B2 RuAl (space group Pm-3m), at 6 GPa by PET-OMAD-S (machine-learned potential) -> mean atomic volume 13 Å³/atom [experiment: RuAl (Pm-3m) at ambient pressure: volume = 13.39 Å³/atom (diffraction)]
AgBiSeCl2 (space group Cmcm) by r2SCAN+rVV10 -> mass density 6.21 g cm⁻³, energy relative to competing phases 1 meV atom⁻¹, cohesive energy 2.98 eV per atom